First-principles data

Li5Ba3Ga (P-62m)
functional: r2SCAN+rVV10
average volume per atom: 34.4 Å³ per atom

CaCuFe2O5 (P21/m)
functional: r²SCAN
calculated density: 5.20 g/cm^3
decomposition energy (negative if stable): 36 meV per atom
cohesive energy per atom: 5.09 eV atom⁻¹

LiBC (P-6m2)
functional: r²SCAN
decomposition energy (negative if stable): 18 meV per atom
total density of states (TDOS) at EF: 0.038 per eV per atom

MgIr2Ga (Fm-3m)
functional: phonons alone in r2SCAN, at 300 K
electron MFP at 300 K from r²SCAN: 39.2 nm

ordered Ba0.75Ca0.25TiO3 (I4mm)
functional: r²SCAN
average volume per atom: 12.8 Å³ per atom

hcp Ru (P63/mmc)
functional: r²SCAN
average volume per atom: 13.5 Å³ per atom
experiment: volume 13.55 Å³/atom (diffraction)

CuCl2 (C2/c)
functional: a study of an altermagnet's splitting in HSE06 (with r2SCAN+D4's k-mesh correction)
average altermagnetic spin splitting (HSE06): 0.093 eV

MoO2Br2 (Cc)
functional: vdW-DF3-opt2
calculated ΔE (lowest direct gap − fundamental gap, free-standing 1L): 0.08 eV
depth of the highest occupied state below the vacuum level in an isolated layer: 7.02 eV
vacuum potential step across an isolated monolayer: 0.02 eV
calculated bandgap difference ΔEg (isolated layer minus bulk crystal): 0.06 eV
net magnetic moment per unit area of a freestanding monolayer: 0 μB per nm²

AuAlS2 (P3m1)
functional: HSE
average volume per atom: 18.1 Å³ per atom

Pd2AgSn (P-6m2), on the lattice of Au2AgSn
functional: GGA-PBEsol
electronic DOS in a window of about ±0.2 eV centered on the Fermi energy: 0.370 states/eV per atom
mean magnitude of the group velocity on the Fermi surface: 6.609 10⁵ m/s
Drude plasma energy ħω_p averaged over directions: 5.236 eV
ab-plane unscreened plasma frequency: 5.526 eV
intraband plasma energy for polarisation parallel to the c axis: 4.602 eV
direction-averaged resistivity scaling figure of merit (ρ0λ): 14.41 10⁻¹⁶ Ω m²

La2Pt2Pb (P4/mbm)
functional: r²SCAN
E_form: -1.15 eV atom⁻¹

CuFeS2 (Cm)
functional: r²SCAN
E_form: -0.52 eV atom⁻¹
experiment: CuFeS2 (tetragonal, I-42d): formation enthalpy -190.4 kJ/mol (298 K)

body-centered cubic Li, -2.25% biaxial strain in the (111) plane
functional: GGA-PBEsol
lattice parameter a: 3.398 Å
calculated density: 0.588 g/cm^3
average nearest-neighbor distance: 2.919 Å
min. Li–1NN distance: 2.919 Å
longest Li–X distance (X = first-shell neighbor): 3.014 Å
ε⊥ (normal to the (111) plane): 1.330 %
experiment: unstrained Li (Im-3m): density 0.534 g/cm³ (specific gravity); unstrained Li (bcc, Im-3m): a = 3.509 Å (293 K)

BeMnSiO4 (I-4), double counting: following, kelvin: 600
functional: PBEsol+DMFT at 600 K, paramagnetic
Eg (DMFT, paramagnetic): 5.2 eV
largest persistent on-site moment along one axis in the paramagnetic DMFT solution: 4.9 Bohr magnetons
maximum instantaneous local moment along a single axis (DMFT): 4.88 Bohr magnetons

Tl2CdSnS4 (Pmma)
functional: r²SCAN
O2 uptake by weight in the first reaction step: 12.5 %

GaAl2As3 (P3m1)
functional: r²SCAN
calculated band gap: 1.61 eV

rocksalt BaTe, +2% biaxial strain in the (001) plane
functional: GW (G0W0@PBEsol)
calculated band gap: 2.48 eV

half-Heusler ZrNiSn (F-43m)
functional: r2SCANh
calculated lowest direct band-gap energy E_dir: 1.476 eV
experiment: smallest direct gap 1.0 eV (half-Heusler, single crystal, optical reflectivity with Kramers-Kronig analysis)

ordered BiSbS1.5Te1.5, substitutional P on the S site (next to 3 Sb) in a sheet, 1 in 6
functional: GGA-PBEsol
remark: doubtful
workfunction: 5.36 eV

VBr3 (C2/c)
functional: r2SCAN+U+rVV10
net spin moment: 0.00 μ_B/atom

ordered Hg0.5Cd0.5Te (P-4m2)
functional: GGA-PBE
calculated density: 6.46 g/cm^3
decomposition energy (negative if stable): 4 meV per atom
cohesive energy per atom: 1.75 eV atom⁻¹
total density of states (TDOS) at EF: 0.003 per eV per atom

Ti2Cu (I4/mcm)
functional: r2SCAN+rVV10
average volume per atom: 15.4 Å³ per atom

CsNO3 (Pmmn)
functional: r²SCAN
calculated density: 3.69 g/cm^3
decomposition energy (negative if stable): -270 meV per atom
cohesive energy per atom: 3.87 eV atom⁻¹
experiment: CsNO3 (hexagonal, P31): density 3.68 g/cm³

LiBaSrAlO4 (Cmc21)
functional: GGA-PBE
average volume per atom: 14.8 Å³ per atom